Calculated properties

With r2SCAN+rVV10 with HSE06 band edges, we obtain for interstitial H in GeS (space group P21/m) (remark: The perfect crystal gains by a distortion that a defect or a carrier set off in another calculation, so it is probably unstable at 0 K, and these numbers are for the undistorted form) a number of unpaired electrons in the +1 charge state of 0.00 and a number of unpaired electrons in the 0 charge state of 1.
In experiments on FeGe (P213), the volume is 12.89 Å³/atom (diffraction). Calculations on hexagonal FeGe (space group P6/mmm, no. 191) with r2SCANh yield an average volume per atom of 15.3 Å^3/atom.
Measurements on unstrained MnB (Pnma) find a saturation moment per atom of 0.96 μB. With SCAN, we obtain for FeB-type MnB (+1.5% (010) biaxial strain) a magnetization M of 1.06 μ_B/atom.
Calculations on CuEu (space group Pm-3m, no. 221) with r²SCAN yield an ε2 at 0.5 eV excluding the intraband (Drude) term of 17, an ε2 at 0.75 eV excluding the intraband (Drude) term of 32, an ε2 at 1 eV excluding the intraband (Drude) term of 19, an ε2 at 1.25 eV excluding the intraband (Drude) term of 11, an ε2 at 1.5 eV excluding the intraband (Drude) term of 7.8 and an ε2 at 2 eV excluding the intraband (Drude) term of 8.5.
Calculations on TlF3 (space group Pnma, no. 62) with r²SCAN yield a n(Tl 6s) per atom summed over filled states of 0.6, an occupied Tl 6s band centre relative to the VBM of -4.43 eV, a n(Tl 6p) per atom summed over filled states of 0.5, an occupied Tl 6p band centre relative to the VBM of -2.34 eV, a n(F 2p) per atom summed over filled states of 5.6 and an occupied F 2p band centre relative to the VBM of -1.28 eV.
In the lab, BeSe (F-43m) shows a smallest direct gap of 5.5 eV (zincblende, direct gap at zone centre). With r2SCAN+rVV10, we obtain for zinc blende BeSe (space group F-43m, no. 216) a calculated min. direct gap of 5.021 eV.
With r2SCAN+U+rVV10, we obtain for vacancy-ordered double perovskite Cs2WCl6 (space group Fm-3m) a bulk modulus B0 of 16 GPa.
With r²SCAN, we obtain for the Al7GaO12 (10-11) surface (space group R-3, no. 148) (terminated by 4 O, with GaAl3 beneath) a γ_surf of 1.85 J/m^2.